DFT results

We ran RPBE on Sc$_4$TiN$_5$(31$\bar{2}$) surface (space group C2/m) (remark: on (31−2), with the saddle 0.26 eV below the gas) and found that its E$_a$(H$_2$O(g) dissociative adsorption, RPBE) is 0.00 eV.
When Ba$_3$Sr$_4$Au$_4$ (space group Immm) is calculated with r²SCAN, the elastic constant C$_{11}$ is 37.0 GPa, the elastic constant C$_{12}$ is 19.1 GPa, the elastic constant C$_{13}$ is 20.4 GPa, the elastic constant C$_{22}$ is 40.9 GPa, the elastic constant C$_{23}$ is 20.5 GPa and the elastic constant C$_{33}$ is 39.2 GPa.
When La3Ni2Si3 (space group Cmcm) is calculated with r²SCAN, the ε$_2$^inter(0.5 eV) is 52, the ε$_2$^inter(0.75 eV) is 39, the ε$_2$^inter(1 eV) is 26, the ε$_2$^inter(1.25 eV) is 20, the ε$_2$^inter(1.5 eV) is 19 and the ε$_2$^inter(2 eV) is 17.
When Na2Ho2B2TeO10 (space group P21/c) is calculated with r²SCAN, the ω$_{LO}$,max is 1466 1/cm.
When BaDy$_2$NiO$_5$(100) surface (space group Immm) (BaDy$_2$NiO$_5$-terminated, with BaDy$_2$NiO$_5$ beneath) is calculated with r2SCAN+U, the displacement of surface dysprosium atoms away from the middle of the slab is -0.17 Å, the displacement of surface barium atoms away from the middle of the slab is -0.31 Å and the displacement of surface nickel atoms away from the middle of the slab is 0.01 Å.
When a random alloy of Zr(S$_{0.872}$O$_{0.128}$)$_2$ (space group P$\bar{3}$m1) is calculated with HSE06, the E$_c$(M) − E$_{VBM}$ is 2.12 eV, the conduction band edge near k = (0, 0.35, 0.33) relative to the VBM is 2.16 eV and the conduction band edge near k = (0, 0.26, 0.2) relative to the VBM is 2.41 eV.
When Hg4SSe3 (space group P-4m2) is calculated with GGA-PBEsol, the lowest optical phonon frequency at Γ (imaginary shown as negative) is 17.44 1/cm.
We ran r2SCAN+U on Sr$_2$BiFeO$_6$ (space group P2$_1$/c) and found that its ΔE$_f$ is -2.19 eV/atom.
We ran r²SCAN on NaTlPuF$_6$ (space group P$\bar{3}$1c) and found that its magnetic moment is 0.44 μ_B/atom.
We ran HSE06 on Hf2TaS2Se4 (space group P3m1) and found that its calculated VBM–CBM gap is 0.00 eV.
When Ti$_3$Nb$_3$N (space group Fd$\bar{3}$m) is calculated with r²SCAN, the magnetic moment is 0.00 μ_B/atom.
We ran r²SCAN on a dilute Hf solute in WGe2 (space group I4/mmm) (remark: it replaces W) and found that its solution energy E$_{sol}$ at solute saturation is 0.45 eV and its solute-induced volume change is 6.9 Å³ per solute atom.
We ran PET-MAD-S 1.6 (machine-learned potential) on Ru5Ir4 (space group I4/mmm) (remark: without LO-TO splitting) and found that its ω$_{max}$(Γ) is 216 1/cm.
We ran r2SCAN+rVV10 on Immm V3B4(001) on P-4m2 AlInP2(100) [zincblende (110)] (remark: this method failed a lab check: work of separation) and found that its work of separation per unit area is 3.14 J/m².
We ran r²SCAN on LiIn (space group Pm-3m) and found that its cell volume per atom is 19.1 Å³ per atom. When LiIn (Fd-3m) is measured, the volume is 19.53 Å³/atom (diffraction).
When zinc-blende BeTe is calculated with HSEsol, the calculated VBM–CBM gap is 2.53 eV. As measured, it has a band gap of 2.8 eV.